First-principles data

MgPtCuZn [I-4m2] / r2SCAN meta-GGA / rigidity modulus 42.0 GPa / Young's modulus 114 GPa / Poisson's ratio ν 0.36 / ρ_calc 10.2 g/cm³ / bulk modulus −V(∂P/∂V) 131 GPa / universal elastic anisotropy (AU) 2.7
BaNdCuO2(BO3) [P4bm] / r2SCAN meta-GGA / rigidity modulus 63.6 GPa / Young's modulus 162 GPa / Poisson's ratio ν 0.27 / ρ_calc 6.34 g/cm³ / bulk modulus −V(∂P/∂V) 114 GPa / universal elastic anisotropy (AU) 0.48
Bi2AsSe [R-3m] / r2SCAN+rVV10 / rigidity modulus 13.6 GPa / Young's modulus 38.2 GPa / Poisson's ratio ν 0.41 / ρ_calc 8.75 g/cm³ / bulk modulus −V(∂P/∂V) 66.1 GPa / universal elastic anisotropy (AU) 92
Al2SiO5 [Pbam] / r2SCAN meta-GGA / rigidity modulus 123 GPa / Young's modulus 307 GPa; vs experiment: Al2SiO5 (sillimanite, Pnma): shear modulus 91.5 GPa (single crystal, 298 K, isotropic aggregate value), Young's modulus 235.9 GPa
cubic lanthanum dihydride / r2SCAN meta-GGA / rigidity modulus 36.9 GPa / Young's modulus 93.0 GPa / Poisson's ratio ν 0.26 / ρ_calc 5.15 g/cm³ / bulk modulus −V(∂P/∂V) 64.1 GPa / universal elastic anisotropy (AU) 0.86; vs experiment: density 5.14 g/cm³ (fcc), bulk modulus 66.7 GPa (at room temperature, by high-pressure x-ray diffraction)
Ba3SrAu [Pm-3m] / r2SCAN meta-GGA / rigidity modulus 8.6 GPa / Young's modulus 21.8 GPa / Poisson's ratio ν 0.27 / ρ_calc 4.17 g/cm³ / bulk modulus −V(∂P/∂V) 15.8 GPa / universal elastic anisotropy (AU) 0.00
TiTa4W3 [Pmmm] / r2SCAN meta-GGA / rigidity modulus 81.5 GPa / Young's modulus 218 GPa / Poisson's ratio ν 0.34 / ρ_calc 16.2 g/cm³ / bulk modulus −V(∂P/∂V) 228 GPa / universal elastic anisotropy (AU) 0.06
Li2MnWO6 [R3] / r2SCAN+U / rigidity modulus 115 GPa / Young's modulus 278 GPa
Nd2MoC2 [P4_2/mnm] / r2SCAN meta-GGA / rigidity modulus 68.8 GPa / Young's modulus 175 GPa / Poisson's ratio ν 0.27 / ρ_calc 7.70 g/cm³ / bulk modulus −V(∂P/∂V) 129 GPa / universal elastic anisotropy (AU) 0.13
La3GeSe2 [Immm] / r2SCAN meta-GGA / rigidity modulus 39 GPa / Young's modulus 98 GPa
Fe2Co3Al [Cmmm] / r2SCAN meta-GGA / rigidity modulus 122 GPa / Young's modulus 306 GPa / Poisson's ratio ν 0.25 / ρ_calc 7.64 g/cm³ / bulk modulus −V(∂P/∂V) 205 GPa / universal elastic anisotropy (AU) 0.50
Sr2ZnIn8 [P4/mmm] / r2SCAN meta-GGA / rigidity modulus 18.1 GPa / Young's modulus 47.1 GPa / Poisson's ratio ν 0.30 / ρ_calc 6.50 g/cm³ / bulk modulus −V(∂P/∂V) 39.1 GPa / universal elastic anisotropy (AU) 0.02
K2Zr(NH2)6 [R-3c] / r2SCAN meta-GGA / rigidity modulus 11.1 GPa / Young's modulus 28.9 GPa / Poisson's ratio ν 0.30 / ρ_calc 2.21 g/cm³ / bulk modulus −V(∂P/∂V) 24.2 GPa / universal elastic anisotropy (AU) 0.27
Rh2ZnB2 [I4/mmm] / r2SCAN meta-GGA / rigidity modulus 103 GPa / Young's modulus 265 GPa / Poisson's ratio ν 0.29 / ρ_calc 8.95 g/cm³ / bulk modulus −V(∂P/∂V) 214 GPa / universal elastic anisotropy (AU) 0.21
Sm4Co3Ga16 [P4/mmm] / r2SCAN meta-GGA / rigidity modulus 65.8 GPa / Young's modulus 160 GPa / Poisson's ratio ν 0.22 / ρ_calc 7.78 g/cm³ / bulk modulus −V(∂P/∂V) 94.1 GPa / universal elastic anisotropy (AU) 0.09
ThNi2P2 [Pnma] / r2SCAN meta-GGA / rigidity modulus 59.5 GPa / Young's modulus 158 GPa / Poisson's ratio ν 0.33 / ρ_calc 8.62 g/cm³ / bulk modulus −V(∂P/∂V) 147 GPa / universal elastic anisotropy (AU) 1.3
MgNiF6 [R-3] / r2SCAN+U / rigidity modulus 40 GPa / Young's modulus 92 GPa
Tl2Zr3OF12 [R-3m] / r2SCAN meta-GGA / rigidity modulus 33.5 GPa / Young's modulus 86.3 GPa / Poisson's ratio ν 0.29 / ρ_calc 5.96 g/cm³ / bulk modulus −V(∂P/∂V) 61.6 GPa / universal elastic anisotropy (AU) 1.4
Ba3SrPt2O9 [P-3m1] / r2SCAN meta-GGA / rigidity modulus 56.0 GPa / Young's modulus 145 GPa / Poisson's ratio ν 0.30 / ρ_calc 7.71 g/cm³ / bulk modulus −V(∂P/∂V) 117 GPa / universal elastic anisotropy (AU) 0.38
La3Cu2Zn4 [C2/m] / r2SCAN meta-GGA / rigidity modulus 19.3 GPa / Young's modulus 52.6 GPa / Poisson's ratio ν 0.36 / ρ_calc 6.81 g/cm³ / bulk modulus −V(∂P/∂V) 61.9 GPa / universal elastic anisotropy (AU) 0.87
LaFeSi [P4/nmm] / DFT (PBEsol) / rigidity modulus 39 GPa / Young's modulus 98 GPa
CaAl2Si2O8 [P21] / r2SCAN meta-GGA / rigidity modulus 44.6 GPa / Young's modulus 112 GPa / Poisson's ratio ν 0.26 / ρ_calc 2.70 g/cm³ / bulk modulus −V(∂P/∂V) 76.1 GPa / universal elastic anisotropy (AU) 0.27; vs experiment: density 2.7 g/cm³ (svyatoslavite, monoclinic); CaAl2Si2O8 (Ca-feldspar, P-1): shear modulus 38 GPa, Young's modulus 99 GPa; CaAl2Si2O8 (anorthite, P-1): Poisson's ratio 0.308, bulk modulus 84.2 GPa (298 K, adiabatic, Voigt-Reuss-Hill average)
IrPdB [P2_1/m] / r2SCAN meta-GGA / rigidity modulus 55.9 GPa / Young's modulus 154 GPa / Poisson's ratio ν 0.38 / ρ_calc 13.7 g/cm³ / bulk modulus −V(∂P/∂V) 206 GPa / universal elastic anisotropy (AU) 11
LaFeNiAs2 [I-4m2] / r2SCAN meta-GGA / rigidity modulus 40.0 GPa / Young's modulus 105 GPa / Poisson's ratio ν 0.31 / ρ_calc 7.36 g/cm³ / bulk modulus −V(∂P/∂V) 90.6 GPa / universal elastic anisotropy (AU) 0.83